{"formula": "orthorhombic AgBr3Rb2", "sg": "Pnma, orthorhombic", "xc": "r2SCAN+rVV10", "bulk modulus [GPa]": 18, "lab value": "bulk modulus = 17.5 GPa (single crystal, 293 K, single-crystal X-ray diffraction in a diamond anvil cell)"}
{"formula": "triclinic P3PbSbSiZn2", "sg": "P1, triclinic", "xc": "HSE06 hybrid DFT", "calculated band gap [eV]": 0.51}
{"formula": "orthorhombic GaH3Rb", "sg": "Imm2, orthorhombic", "xc": "r2SCAN meta-GGA", "energy above hull [meV/atom]": 33, "cohesive energy [eV/atom]": 2.37, "density [g/cm³]": 2.66}
{"formula": "monoclinic SSbSn4Te2", "sg": "P2/m, monoclinic", "xc": "r2SCAN+rVV10", "resistivity times mean free path along worst axis [×10⁻¹⁶ Ω m²]": 23.2}
{"formula": "tetragonal CrCu2Se4", "sg": "I-42m, tetragonal", "case": "sheet, 1 layer thick", "xc": "DFT-LDA", "surface ionization energy [eV]": 4.91}
{"formula": "monoclinic AsSe2", "sg": "C2/m, monoclinic", "xc": "r2SCAN+SOC", "remark": "The undoped crystal's own electrons and holes change the coefficient by 10 μV/K or more up to 10¹⁹ per cm³ at 900 K, and the second set's often at heavier doping and lower temperature too. Those values hang on the gap, and on giving electrons and holes the same relaxation time. r2SCAN usually makes a gap too narrow. HSE06 gives these bands a gap of 1.08 eV", "undoped Seebeck coefficient (best conducting, 600 K) [μV/K]": -18, "undoped Seebeck coefficient (best conducting, 900 K) [μV/K]": 19, "undoped Seebeck coefficient (second, 600 K) [μV/K]": -187, "undoped Seebeck coefficient (second, 900 K) [μV/K]": -68, "undoped Seebeck coefficient (third, 600 K) [μV/K]": -411, "undoped Seebeck coefficient (third, 900 K) [μV/K]": -320}
{"formula": "hexagonal Pr3Sb5Ti", "sg": "P63/mcm, hexagonal", "case": "(10-10)-oriented surface, Pr-terminated, with Sb beneath", "xc": "r2SCAN+rVV10", "tensile surface stress averaged over directions [N/m]": 0.5}
{"formula": "tetragonal BaNpRbS4", "sg": "I4mm, tetragonal", "xc": "HSE06 hybrid DFT", "calculated least direct gap [eV]": 1.52}
{"formula": "orthorhombic Te5Zr", "sg": "Cmcm, orthorhombic", "case": "Pd substituting for Zr, 25% Pd substitution", "xc": "r2SCAN+rVV10", "lattice constant a [Å]": 4.022, "lattice constant b [Å]": 14.93, "lattice constant c [Å]": 13.34, "mean distance from the doped site to its 8 nearest neighbours [Å]": 3.015, "change in volume per atom [%]": -1.560}
{"formula": "Li6O(PO4)Br", "sg": "F-43m", "xc": "r2SCAN meta-GGA", "largest Pockels coefficient [pm/V]": 1.87, "largest n3r [pm/V]": 8.44, "largest n3r over the permittivity along the field [pm/V]": 0.90, "refractive index": 1.653}
{"formula": "monoclinic Ca2CrO6Sb", "sg": "P21/m, monoclinic", "case": "absolute temperature 600 K", "xc": "r2SCAN+U", "lattice thermal conductivity (a) [W/(m K)]": 3.4, "lattice thermal conductivity (b) [W/(m K)]": 4.0, "lattice thermal conductivity (c) [W/(m K)]": 3.4}
{"formula": "L12 In3Yb", "xc": "r2SCAN meta-GGA", "states at the Fermi level per eV per atom of its element (Yb 5d)": 0.41, "states at the Fermi level per eV per atom of its element (Yb 4f)": 0.44, "states at the Fermi level per eV per atom of its element (In 5s)": 0.038, "states at the Fermi level per eV per atom of its element (In 5p)": 0.20}
{"formula": "ScCo3B2", "sg": "P6/mmm", "xc": "r2SCAN meta-GGA", "mean spins with what they induce (Co) [μB]": 0.38}
{"formula": "Sr2ZnGa4Al3", "sg": "P-4m2", "case": "neutral Ga vacancy (site 3 of 3), 30-atom cell, from the pure elements", "xc": "HSE06 hybrid DFT", "remark": "doubtful: it includes the strain energy of another functional's geometry", "formation energy [eV]": 1.72}
{"formula": "triclinic ordered K0.5Na0.5H2N3O9", "sg": "P1, triclinic", "xc": "r2SCAN+rVV10", "formation energy [eV per atom]": -0.68}
{"formula": "half-Heusler GePtTi", "sg": "F-43m, cubic", "xc": "DD-r2SCANH with spin-orbit coupling", "excess of the least direct gap over the band gap by DD-r2SCANH [eV]": 0.94}
{"formula": "PbInSe2Br", "sg": "P21/m", "xc": "r2SCAN+rVV10", "electron mass within layers [m_e]": 0.35, "electron density of states mass [m_e]": 0.76, "effective density of conduction states at 300 K [per cm³]": 1.7e+19, "distance to the next conduction band [eV]": 0.40, "hole mass [m_e]": 0.48, "hole mass within layers [m_e]": 0.33}
{"formula": "cubic Fr2I6NaPu", "sg": "Fm-3m, cubic", "xc": "r2SCAN+rVV10", "formation energy [eV per atom]": -1.58}
{"formula": "tetragonal GaSeZr", "sg": "P4/nmm, tetragonal", "xc": "r2SCAN meta-GGA", "elastic constant (C11) [GPa]": 151, "elastic constant (C12) [GPa]": 127, "elastic constant (C13) [GPa]": 68.8, "elastic constant (C33) [GPa]": 144, "elastic constant (C44) [GPa]": 67.8, "elastic constant (C66) [GPa]": 100}
{"formula": "Cu2NiF5", "sg": "Cmcm", "case": "at 300 K", "xc": "r2SCAN+U", "remark": "metallic, and in good metals electrons carry most of the heat; the lattice part leaves out scattering by electrons, so may be too high", "lattice thermal conductivity within one 100 nm grain (a) [W/(m K)]": 2.8, "lattice thermal conductivity within one 100 nm grain (b) [W/(m K)]": 1.3, "lattice thermal conductivity within one 100 nm grain (c) [W/(m K)]": 2.0}
{"formula": "triclinic C12H15N3O4", "sg": "P1, triclinic", "xc": "r2SCAN+rVV10", "electron mass (at 13° from [10−1]) [m_e]": 8.7, "electron mass (at 20° from the normal to the ac plane) [m_e]": 22}
{"formula": "monoclinic Cr2Rb2Se6Ti", "sg": "C2/m, monoclinic", "xc": "r2SCAN+rVV10", "field gradient Vzz (Rb) [×10²¹ V/m²]": -7.42, "field gradient's asymmetry (Rb)": 0.04, "quadrupole coupling size (Rb) [MHz]": 23.9, "highest NQR line (Rb) [MHz]": 12.0, "field gradient Vzz (Cr) [×10²¹ V/m²]": -0.29, "field gradient's asymmetry (Cr)": 0.00}
{"formula": "tetragonal AlF4K", "sg": "P4/mbm, tetragonal", "xc": "r2SCAN meta-GGA", "calculated band gap [eV]": 8.18}
{"formula": "LaBiAl2O6", "sg": "Imm2", "case": "P substituting for O (site 2 of 3), 2.78% P", "xc": "DD-RSH-CAM", "net spin moment of the cell [μB]": 1, "largest spin moment on one atom [μB]": 0.231}